Calculated properties

Calculations on Sn3BrF5 (P21/c) with r²SCAN + SOC yield a spin-orbit-induced spin splitting in the valence band of 0.00 meV, a k-linear spin-splitting coefficient of the valence band of 0.00 eV Å, a conduction-band spin splitting of 0.00 meV and a spin-splitting parameter α of the conduction band of 0.00 eV Å.
Calculations on CoRe2O8 (P-3m1, trigonal) with r²SCAN+U+rVV10 yield an exfoliation energy per unit area of 27.4 meV Å⁻², an E_exfol/atom of 71 meV/atom and a depth of the monolayer valence band maximum below the vacuum level of 8.02 eV.
Calculations on FeNiPd4 (Cmmm, orthorhombic) with DFT-r2SCAN yield a single-crystal elastic constant C44 of 102 GPa, a single-crystal elastic constant C55 of 87.2 GPa and a single-crystal elastic constant C66 of 98.7 GPa.
Calculations on the point defect Nb(Ta) in AlB2-type TaB2 (P6/mmm, hexagonal) (1 in 8) with DFT-r2SCAN yield a ΔE_sub of -0.33 eV.
With r²SCAN+rVV10, we obtain for Rb3Cr2NpSe6 (C2/m, monoclinic) a hole effective mass at 8° from the normal to the bc plane of 3.6 mₑ, an effective mass of holes in the b direction of 5.3 mₑ and a valence-band hole effective mass at an angle of 8° to c of 5.5 mₑ.
With r²SCAN shifted to the HSE06 gap + SOC, we obtain for NaAlPo2 (I4/mcm) an ordinary refractive index at 589 nm of 3.68 and a refractive index along the c axis at 589 nm of 4.48.
Calculations on NaBa3Si23 (Pm-3n) with DFT-r2SCAN yield a closest Si–Si contact distance of 2.35 Å, a first-neighbor distance r(Na–Si) of 3.28 Å and a first-neighbor distance r(Ba–Si) of 3.49 Å.
With DFT-r2SCAN, we obtain for TiRu7O16 (001) (Immm, orthorhombic) (outermost layer Ru2O4, subsurface Ru2O4 and Ru2O4) an E_vac − EF of 4.43 eV.
With r²SCAN+rVV10, we obtain for PuCl6 (R-3, rhombohedral) a hole effective mass in the ab plane of 3.0 mₑ.
Calculations on Sr2SnO4 (Cmce, orthorhombic) with DFT-HSE06 yield a ΔHf of -2.43 eV/atom.
With HSE06+D3, we obtain for Cd2P2Se6 (R-3) a highest Γ-point phonon frequency without LO–TO splitting (HSE06) of 493 cm^-1, a HSE06 IR intensity ratio I_max/ΣI of 58 %, an integrated molar absorption coefficient of the strongest IR line at the HSE06 level of 495 km/mol per formula unit, a volume-normalized sum of all IR mode intensities calculated with HSE06 of 7.26 km/mol per Å³ and a position of the strongest IR peak (HSE06) of 453 cm^-1.
With DFT-HSE06, we obtain for InGa2N2Sb (P3m1, trigonal) (on the lattice of InAl2N2Sb) a theoretical energy band gap of 0.00 eV.
With DFT-r2SCAN, we obtain for PuPt2 (Fd-3m) a N(E) within ~0.2 eV of EF of 1.634 states/eV per atom, a spin polarisation near the Fermi level of 71.00 % and a largest local magnetic moment (spin contribution) of 5.289 μ_B.
With DFT-r2SCAN, we obtain for YAu3Al2 (Cmmm) a width of the photon-energy range with hyperbolic dispersion of 0.00 eV and a ⟨ε2^inter⟩ (800–2500 nm) of 26.
Measurements on BiTeI (P3m1) find a bulk modulus of 20.5 GPa (third-order Birch-Murnaghan fit). With r²SCAN+rVV10, we obtain for BiTeI (P3m1) a first-order pressure coefficient of the electronic gap of -68.4 meV/GPa, a theoretical volumetric deformation potential of the energy gap of 1.33 eV, a theoretical volume deformation potential of the minimum direct band gap of 2.06 eV and a hydrostatic bulk modulus of 19.5 GPa.
With r²SCAN on a learned potential's paths, we obtain for vacancy-mediated Ba self-diffusion in BaSiO3 (P212121, orthorhombic) (ion charge: 2, path: the easiest) an activation barrier for hopping of 0.77 eV.
Calculations on BaSnSeO6 (P312, trigonal) with AM05 yield an average high-frequency dielectric constant of 3.533, a direction-averaged n(0) of 1.880 and an optical birefringence (extraordinary minus ordinary) of -0.142.
Calculations on MnScInS3 (Pnma, orthorhombic) with DFT-r2SCAN yield a convex hull distance ΔE_hull of 79 meV/atom, a cohesive energy Ec of 4.42 eV/atom and a mass per unit volume of 4.05 g/cm^3.
With DFT-HSE06, we obtain for O vacancy in Ca2Mg(PO4)2·2H2O (P-1) (site 2i at 0.07 0.95 0.28) (remark: further charges may be stable) a (2+/0) defect level above the top of the valence band of 2.84 eV and a (2+/0) defect level below the bottom of the conduction band of 4.63 eV.
With DFT-r2SCAN, we obtain for TlEuW2O8 (C2/c) a 4f orbital population per Eu atom (occupied states) of 6.1, a europium 4f band centre (filled states only, valence band top at zero) of -1.05 eV, a 5d orbital population per W atom (occupied states) of 3.1, a tungsten 5d band centre (filled states only, valence band top at zero) of -4.07 eV, a 2p orbital population per O atom (occupied states) of 4.8 and an oxygen 2p band centre (filled states only, valence band top at zero) of -2.35 eV.
Calculations on LaCrOTe2 (Pnma, orthorhombic) with DFT-HSE06 yield a theoretical energy band gap of 0.68 eV.
With DFT-HSE06, we obtain for Rh2O3(II)-type Ga2O3 (+1% biaxial strain in the (010) plane, other dimensions held) a min. optical phonon freq. at Γ (imag. as negative) of 132.4 cm^-1.
Calculations on SrLaAgSeS2 (Cmcm, orthorhombic) with r²SCAN+rVV10 shifted to the HSE06 gap yield a theoretical absorption onset relative to the band gap of 0.46 eV, an absorption threshold for vertical transitions at α = 10 μm⁻¹ of 3.77 eV, a direct contribution to the absorption coefficient at 589 nm of 0.00 per μm and a theoretical maximum power conversion efficiency of a 0.5 μm thick solar cell from direct absorption of 4.4 %.
Calculations on Ti6CN5 (C2/m, monoclinic) with DFT-r2SCAN yield an imaginary part of the interband dielectric function at 3 eV of 5.1 and an imaginary part of the interband dielectric function at 5 eV of 9.6.